DFT results

compound; symmetry; system; functional; remark; result; measured
AgC2N3; Pnma; -; HSE06; -; "computed max. energy gap near EF 4.800 eV; computed HOMO-LUMO energy gap ΔEHL 4.800 eV"; -
In4GaAl3P8; Pm; -; r²SCAN; -; "computed max. energy gap near EF 1.471 eV; computed HOMO-LUMO energy gap ΔEHL 1.471 eV"; -
NiCsC2N2Cl; I4/mmm; neutral vacant Cs site, supercell size: 28 atoms; r²SCAN; -; "computed max. energy gap near EF 1.409 eV; computed HOMO-LUMO energy gap ΔEHL 0.000 eV"; -
Cd4S2SeTe; Amm2; -; HSE06@PBE; -; "computed max. energy gap near EF 1.035 eV; computed HOMO-LUMO energy gap ΔEHL 1.035 eV"; -
Zn4Mg3S7; Cm; neutral vacant S site (site 7 of 7), supercell size: 42 atoms; r2SCAN+rVV10; -; "computed max. energy gap near EF 2.444 eV; computed HOMO-LUMO energy gap ΔEHL 2.444 eV"; -
AuAgSr2O4; C2/m; -; HSE06; -; "computed max. energy gap near EF 2.581 eV; computed HOMO-LUMO energy gap ΔEHL 2.581 eV"; -
HgTe; P3221; Fe substituting for Hg, 1 in 12; r²SCAN; -; "computed max. energy gap near EF 0.628 eV; computed HOMO-LUMO energy gap ΔEHL 0.628 eV"; undoped HgTe (F-43m): band gap 0.0 eV (300 K)
CdKCO3F; P-6c2; N dopant on an O site, 1 of 18 replaced; HSE06; -; "computed max. energy gap near EF 2.954 eV; computed HOMO-LUMO energy gap ΔEHL 2.954 eV; cell spin magnetic moment 1 μ_B; largest atomic spin magnetic moment 0.411 μ_B"; undoped CdKCO3F (P-6m2): optical gap 5.11 eV (powder, diffuse reflectance)
Bi2OS2; -; two-dimensional structure; WC; -; "computed max. energy gap near EF 1.999 eV; computed HOMO-LUMO energy gap ΔEHL 1.999 eV"; -
Mo3WSe6Te2; Pmm2; Br dopant on a Te site, 1 of 4 replaced; r2SCAN+rVV10; -; "computed max. energy gap near EF 0.737 eV; computed HOMO-LUMO energy gap ΔEHL 0.000 eV"; -
rock-salt GaN; Fm-3m; Al substituting for Ga, 6.25% Al; HISS; -; "computed max. energy gap near EF 2.784 eV; computed HOMO-LUMO energy gap ΔEHL 2.784 eV"; undoped GaN (hexagonal): band gap 3.51 eV (direct, extrapolated to 0 K)
SnSi4; I-4m2; Ga dopant on a Si site (site 5 of 5), 1 of 40 replaced; HSE06; -; "computed max. energy gap near EF 0.668 eV; computed HOMO-LUMO energy gap ΔEHL 0.000 eV"; -
KP; P212121; Te substituting for P (6-fold site), 1 in 16; HSE06; -; "computed max. energy gap near EF 1.059 eV; computed HOMO-LUMO energy gap ΔEHL 1.059 eV; cell spin magnetic moment 1 μ_B; largest atomic spin magnetic moment 0.247 μ_B"; -
Co2RaF6; P-31m; -; HSE06; doubtful; computed max. energy gap near EF 5.044 eV; -
AuAsS4; P-1; -; rVV10; -; "computed max. energy gap near EF 0.976 eV; computed HOMO-LUMO energy gap ΔEHL 0.976 eV"; -
RuSi4P4; P1; Pb dopant on a P site (site 2 of 4), 1 of 16 replaced; r2SCANh; -; "computed max. energy gap near EF 0.908 eV; computed HOMO-LUMO energy gap ΔEHL 0.505 eV; cell spin magnetic moment 0.998 μ_B; largest atomic spin magnetic moment 0.212 μ_B"; undoped RuSi4P4 (P1): optical gap 1.9 eV (at an unstated temperature, by diffuse reflectance)